DFT results

[SevenNet-l3i5 (machine-learned potential)] perovskite Ti3AlC, under uniaxial strain of +1.5% in the [110] direction: minimum optical phonon frequency ω_min at the Γ point (imaginary modes negative) = 163.9 1/cm
[r²SCAN+rVV10 shifted to the HSE06 gap] tetragonal Cu2TeI4 (space group I4/m, tetragonal): long-wavelength index of refraction = 2.79, high-frequency dielectric constant ε_∞ = 7.80, index of refraction at 589 nm = 3.54, Δn (long-wavelength limit) = 0.701, double refraction for 589 nm light = 1.296, threshold energy for direct absorption of 1 per micrometer = 2.17 eV
[r²SCAN+U] monoclinic Li3V(PO4)2 (space group C2/m, monoclinic): magnetization M = 0.00 Bohr magnetons per atom
[GGA-PBEsol] ZrNb3CN3 (space group P3m1), (11-20) surface, 7.6 Å film: work function Φ = 3.96 eV
[r²SCAN+rVV10] monoclinic C8H8Cl2O6 (space group P21/c, monoclinic): avg. Bader charge (C) = 0.47 e, avg. Bader charge (H) = 0.52 e, avg. Bader charge (O) = -1.24 e, avg. Bader charge (Cl) = -0.21 e
[r2SCAN meta-GGA] orthorhombic Y3Pd4Si4 (space group Immm, orthorhombic): plasma frequency = 4.18 eV, rms Fermi velocity ⟨v_F²⟩^(1/2) = 4.80 ×10⁵ m/s, resistivity–mean free path product (ρλ) = 14.5 ×10⁻¹⁶ Ω m², min. plasma freq. = 3.71 eV, ω_p,max = 4.65 eV, resistivity × MFP along the best axis = 10.7 ×10⁻¹⁶ Ω m²
[r²SCAN+rVV10] corderoite (Hg3S2Cl2): V/N = 25.5 Å³/atom [observed: volume = 25.52 Å³/atom (diffraction)]
[r2SCAN meta-GGA] SrGeS2 (space group Pm): NN Ge–S separation = 2.28 Å, NN Sr–S separation = 2.98 Å
[HSE06 hybrid DFT] monoclinic Bi2Te2O7 (space group C2/m, monoclinic): enthalpy of formation = -1.04 eV per atom
[r2SCAN meta-GGA] Sr4Ag2O (space group I4/mmm): plasma frequency = 3.08 eV, rms Fermi velocity ⟨v_F²⟩^(1/2) = 5.63 ×10⁵ m/s, resistivity–mean free path product (ρλ) = 30.5 ×10⁻¹⁶ Ω m², min. plasma freq. = 1.89 eV, ω_p,max = 3.53 eV, resistivity × MFP along the best axis = 24.2 ×10⁻¹⁶ Ω m²
[HSE06 hybrid DFT] C7H3NO6U (space group P212121): calculated bandgap = 4.69 eV
[r²SCAN+U] orthorhombic Na4LiVCl8 (space group Cmmm, orthorhombic): magnetization M = 0.14 Bohr magnetons per atom
[r2SCAN meta-GGA] triclinic CrW3O12 (space group P1, triclinic): electron effective mass along an axis tilted 17 degrees from [011] = 3.2 m_0, m_n* at 12° to the bc-plane normal = 5.8 m_0, electron effective mass along an axis tilted 7 degrees from [01−1] = 9.0 m_0
[r²SCAN + spin-orbit coupling] sulvanite-type copper tantalum selenide (space group P-43m, cubic), hole transport: max. power factor/τ (T = 300 K) = 13 ×10¹⁰ W/(m K² s), max. power factor/τ (T = 600 K) = 36 ×10¹⁰ W/(m K² s), max. power factor/τ (T = 900 K) = 55 ×10¹⁰ W/(m K² s)
[r2SCAN meta-GGA] monoclinic Ca3Ni4Al7 (space group C2/m, monoclinic): N_3d(E_F) of Ca in states/(eV·Ca atom) = 0.30, N_3d(E_F) of Ni in states/(eV·Ni atom) = 0.43, N_3p(E_F) of Al in states/(eV·Al atom) = 0.35
[HSE06 hybrid DFT] B1 barium monotelluride, (210) facet, terminated by a half layer of BaTe, with BaTe beneath, from the bulk band edges: surface ionization potential = 4.81 eV [observed: BaTe (cubic, Fm-3m): surface ionisation energy = 4.8 eV (298 K, photoelectric threshold)]
[r2SCAN meta-GGA] tetragonal HfCuAu (space group I4mm, tetragonal): number of 5d electrons per hafnium atom in filled states = 3.3, band center ε_5d − E_F of occupied Hf states = -3.15 eV, number of 3d electrons per copper atom in filled states = 9.7, band center ε_3d − E_F of occupied Cu states = -3.70 eV, number of 5d electrons per gold atom in filled states = 9.5, band center ε_5d − E_F of occupied Au states = -5.99 eV
[r²SCAN+rVV10 with HSE06 band edges] monoclinic As2Se3 (space group P21/c), Se vacancy, site 4e at 0.13 0.62 0.6 (remark: further charges may be stable): E(2+/0) - E_VBM = 0.22 eV, E_CBM - E(2+/0) = 1.78 eV, E(0/1-) - E_VBM = 1.69 eV, E_CBM - E(0/1-) = 0.31 eV
[Boltzmann equation in r²SCAN] trigonal BiZrRuO6 (space group P312, trigonal) (remark: without scattering by spins): r2SCAN Boltzmann-transport lattice thermal conductivity anisotropy (highest/lowest direction) at 300 K = 1.09, lattice thermal conductivity along the least conductive direction at 300 K (BTE, r2SCAN) = 1.95 W/m·K, average κ_L (r2SCAN, 300 K) = 2.07 W/m·K
[HSE06 + spin-orbit coupling] rhombohedral InSbSe2 (space group R-3m, rhombohedral), electron transport: thermoelectric power (TEP) at 300 K with doping of 1e+18 per cubic centimetre = -4 μV K⁻¹, thermoelectric power (TEP) at 300 K with doping of 1e+19 per cubic centimetre = -16 μV K⁻¹, thermoelectric power (TEP) at 300 K with doping of 1e+20 per cubic centimetre = -62 μV K⁻¹, thermoelectric power (TEP) at 300 K with doping of 1e+21 per cubic centimetre = -29 μV K⁻¹
[r²SCAN+rVV10] monoclinic Na3CaNb4O12 (space group Pm, monoclinic): crystallographic density D_x = 4.76 g/cc, energy relative to competing phases = -10 meV/atom, cohesive energy (E_coh) = 6.24 eV per atom, N(E_F) = 0.17 per eV per atom
[OFR2] LaYRhPd (space group Amm2), on the lattice of LaYRhNi: density of states N(E) averaged over approximately E_F ± 0.2 eV = 0.576 states/eV per atom, mean carrier speed at the Fermi energy = 4.715 10⁵ m/s
[r2SCAN meta-GGA] tetragonal Ba2GdO4 (space group I4/mmm, tetragonal): ρ × λ (worst axis) = 40.4 ×10⁻¹⁶ Ω m², charge-current spin polarization P_j = 100 %
[r2SCAN meta-GGA] TaN (space group P-62m), (11-22) surface: specific surface energy = 2.72 J/m^2
[r²SCAN+rVV10 with HSE06 band edges] triclinic C32H28F6N8O4Zn (space group P-1, triclinic), V_H defect, 2i Wyckoff site with reduced coordinates (0.15, 0.69, 0.35) (remark: further charges may be stable): ZPL for capture of a valence-band hole (initial charge state -1) = 3.66 eV, structural relaxation energy after a defect of charge -1 captures a hole = 0.69 eV, mean phonon energy of the q → q + 1 hole-capture transition with q = -1 = 109 meV, classical nonradiative hole-trapping barrier (defect charge -1 before capture) = 3.17 eV, photoluminescence peak energy for radiative recombination of a valence-band hole with the defect in charge state -1 = 2.97 eV, FWHM at 300 K of the luminescence from hole capture by a centre of charge -1 = 0.66 eV
[r2SCAN meta-GGA] hexagonal Y3Mg3Ir2Ga (space group P-62m, hexagonal), 193Ir Mössbauer spectroscopy: Ir IS vs. Ir metal = 1.92 mm/s
[r2SCAN meta-GGA] orthorhombic HfZr2Cu4Si4 (space group Immm, orthorhombic): absolute value of eQV_zz/h at the zirconium nucleus = 9.17 MHz, highest nuclear quadrupole resonance frequency of zirconium = 2.68 MHz, principal EFG component V_zz at the Cu site = -2.09 ×10²¹ V/m², EFG asymmetry parameter η at the Cu site = 0.58, absolute value of eQV_zz/h at the copper nucleus = 11.1 MHz, highest nuclear quadrupole resonance frequency of copper = 5.86 MHz
[r2SCAN meta-GGA] orthorhombic W6B (space group Cmcm, orthorhombic): energy relative to competing phases = 12 meV/atom, N(E_F) = 0.38 per eV per atom
[r2SCAN meta-GGA] orthorhombic yttrium oxide fluoride (space group Pnma, orthorhombic), evaluated at temperature T = 300 K: 3rd-order/2nd-order force ratio in percent for thermal displacements with classical statistics = 14, percent of heat-carrying phonon scattering due to four-phonon processes = 5, tunnelling contribution as a percentage of thermal conductivity = 4
[r²SCAN+rVV10] monoclinic C10H8MnO6 (space group C2/c, monoclinic): ΔE_hull = 239 meV/atom, cohesive energy (E_coh) = 5.19 eV per atom, crystallographic density D_x = 1.84 g/cc
[HSE06 hybrid DFT] zinc-blende Si0.5Ge0.5, P_Ge–V_Ge pair, ordered alloy phase (remark: P_Ge–v_Ge(-1) can rearrange into a lower defect; the host may rearrange around P_Ge–v_Ge(-1); P_Ge–v_Ge can rearrange into a lower defect; shallow levels aren't counted): most negative stable charge state = -1 e
[r²SCAN with HSE06 band edges] Ruddlesden-Popper Ba2SnO4 (space group I4/mmm), Al on Sn's site, in the growth that favours it most (remark: further charges may be stable): formation energy E_f of the defect with charge 0 for a Fermi level at the top of the valence band = 1.24 eV, formation energy E_f of the defect with charge -1 for a Fermi level at the top of the valence band = 2.58 eV